Simulation summary

| formula | space group | case | measured | theory | remark | result |
|---|---|---|---|---|---|---|
| NiP | P6_3/mmc | - | - | r2SCAN meta-GGA | - | crystallographic density D_x 6.05 g/cc; cohesive energy per atom 4.44 eV/atom; DOS(E_F) 0.339 per eV per atom |
| Zr4CN3 | P4/mmm | - | - | DFT (PBEsol) | - | e-ph resistivity at 300 K (I ∥ ab) 14.53 μΩ cm; c-axis ρ_e-ph at 300 K 14.72 μΩ cm; λ_e-ph 0.612; electronic mean free path at T = 300 K 6.279 nm |
| ordered AgTe0.25S1.75 | Pm | - | - | r2SCAN meta-GGA | - | crystallographic density D_x 5.09 g/cc; formation energy ΔE_cp relative to the most competing phases 26 meV atom⁻¹; cohesive energy per atom 2.93 eV/atom; DOS(E_F) 0.43 per eV per atom |
| CsHg2AlF6 | Imma | - | - | r2SCAN meta-GGA | - | crystallographic density D_x 6.60 g/cc; cohesive energy per atom 3.75 eV/atom |
| LiAl(CN2)2 | R-3m | - | - | r2SCAN meta-GGA | - | crystallographic density D_x 2.43 g/cc; cohesive energy per atom 5.52 eV/atom |
| MgZnSe2 | R-3m | +1.12% shear strain between [11-20] and [0001] | - | DFT (PBEsol) | - | theoretical energy band gap 0.3 eV |
| CuCoF6 | P21/c | - | - | r2SCAN meta-GGA | - | crystallographic density D_x 4.27 g/cc; formation energy ΔE_cp relative to the most competing phases -22 meV atom⁻¹; cohesive energy per atom 3.65 eV/atom |
| orthorhombic TbVO3 | - | - | - | HSE06 hybrid DFT | - | E_f -3.3 eV/atom |
| MnFe3 | P4/mmm | - | - | DFT-LDA | - | DOS within ~0.2 eV of E_F 1.136 states/eV per atom; average electron speed at the Fermi level 2.383 10⁵ m/s; spin polarization ratio near the Fermi energy 38.76 %; highest spin moment of any atom 2.161 μB |
| HfVWC2 | R3m | - | - | r2SCAN meta-GGA | - | V/N 12 Å^3/atom |
| CuAlTe2 | I-42d | temperature: 300 | - | Boltzmann equation in PET-MAD (on a structure that the potential relaxed and DFT didn't) | - | phonon mean-free-path at a normalised accumulated thermal conductivity of 0.5 at 300 K (Peierls–Boltzmann equation, ML interatomic potential) 207.3 nm |
| Cd2HgSeTe2 | I-4m2 | - | - | PET-OMat-S (machine-learned potential) | - | K_0 37 GPa |
| Ac2CoMnO6 | P4/mmm | - | - | r²SCAN+U | - | site magnetic moment (max.) 3.09 μB; magnetisation μ_0M 0.57 T; magnitude of the spin polarization at the Fermi level 100 %; energy by which FM order is favored over the best competing order 33 meV per magnetic atom |
| Cu2PdGe | Pmmn | - | - | r2SCAN meta-GGA | - | crystallographic density D_x 9.62 g/cc; cohesive energy per atom 4.10 eV/atom; DOS(E_F) 0.339 per eV per atom |
| YScIn2N4 | R3m | - | - | HSE06 hybrid DFT | - | theoretical E_g^dir 2.487 eV |
| CsAg3TiS4 | P-43m | - | - | r2SCAN meta-GGA | - | electronic part of the relative permittivity (ε_el) 4.73 |
| rutile GeO2 | P4_2/mnm | - | bulk modulus 258 GPa (rutile, K' fixed at 7) | DFT (PBEsol) | - | K_0 229 GPa |
| C | R-3m | -3% biaxial strain in the (0001) plane | unstrained C (Fd-3m): volume 5.67 Å³/atom (303 K, diffraction) | r²SCAN+rVV10 | - | V/N 8 Å^3/atom |
| Ca4AsCl5 | Cmmm | - | - | HSE06 hybrid DFT | - | theoretical energy band gap 2.8 eV |
| RbKGeF6 | F-43m | - | - | r²SCAN+U, at the ground state's structure | - | estimated energy gap from the Eu²⁺ 5d level to the bottom of the conduction band -0.26 eV |
| Lu3TiH8 | Pm-3m | - | - | DFT (PBEsol) | - | polycrystalline shear wave velocity 2.810 km/s; Θ_D (elastic) 441.1 K |
| La2MgO4 | I4/mmm | - | - | HSE06 hybrid DFT | - | theoretical energy band gap 4.2 eV |
| Li5Al3Mo2O10 | Cmc2_1 | - | - | r²SCAN+U | - | crystallographic density D_x 4.41 g/cc; formation energy ΔE_cp relative to the most competing phases 49 meV atom⁻¹ |
| LaZn | Pm-3m | -1.5% biaxial strain in the (110) plane | - | PET-OMat-S (machine-learned potential) | - | elastic strain energy 3.303 meV atom⁻¹; average in-plane normal stress (+ tensile, − compressive) -1.383 GPa |
| Na5InS4 | I-42d | - | - | r2SCAN meta-GGA | - | crystallographic density D_x 2.22 g/cc; formation energy ΔE_cp relative to the most competing phases 161 meV atom⁻¹; cohesive energy per atom 3.03 eV/atom |
| CoNiGa2Ge | P3m1 | - | - | DFT (PBE) | - | theoretical energy band gap 0.0 eV |
| B2 PdCu | Pm-3m | at 5 GPa | PdCu (Pm-3m) at ambient pressure: resistivity 5.48 μΩ cm (polycrystal, 295 K, resistometry) | r2SCAN meta-GGA | - | ρ(300 K) 3 μΩ cm |
| ScRh3B | P4/m | - | - | r2SCAN meta-GGA | - | E_f -0.7 eV/atom |
| LaYGeI2 | R3m | isolated sheet, 1-layer | - | PBE+D3(BJ) | doubtful | surface ionisation energy 4.8 eV |
| YCu | Pm-3m | - | bulk modulus 70.5 GPa (single crystal, from single-crystal elastic constants) | r2SCAN meta-GGA | - | K_0 75 GPa |
| zincblende GaAs | F-43m | - | Poisson's ratio 0.29 (sphalerite), microindentation hardness 720 kgf/mm², longitudinal speed of sound 5.15 km/s (acoustic velocity for backward Brillouin scattering), transverse speed of sound 3.35 km/s (300 K), Debye temperature 348 K (zinc blende, from elastic constants) | DFT (PBEsol) | - | Poisson's ratio from the Hill-averaged bulk and shear moduli 0.242; hardness (Vickers, empirical estimate) 6.523 GPa; longitudinal sound velocity v_l (polycrystalline) 4.899 km/s; polycrystalline shear wave velocity 2.858 km/s; Θ_D (elastic) 333.3 K |
| LiAlSiO4 | Pna2_1 | - | - | r2SCAN meta-GGA | - | theoretical energy band gap 5.5 eV |